Calculated properties

CsCo2F7 [P4/mmm]
functional: r²SCAN+U
volume: 15.3 Å³ per atom

Li2Ge3ON4 [Pca2_1]
functional: r²SCAN+rVV10
volume: 10.9 Å³ per atom

wurtzite aluminum nitride, +2.4% equibiaxial strain in (0001)
functional: PET-OMAD-S (machine-learned potential)
volume: 10.8 Å³ per atom
lab value: unstrained AlN (P63mc): volume 10.43 Å³/atom (diffraction)

NaAgSb [F-43m]
functional: r2SCAN
volume: 24.5 Å³ per atom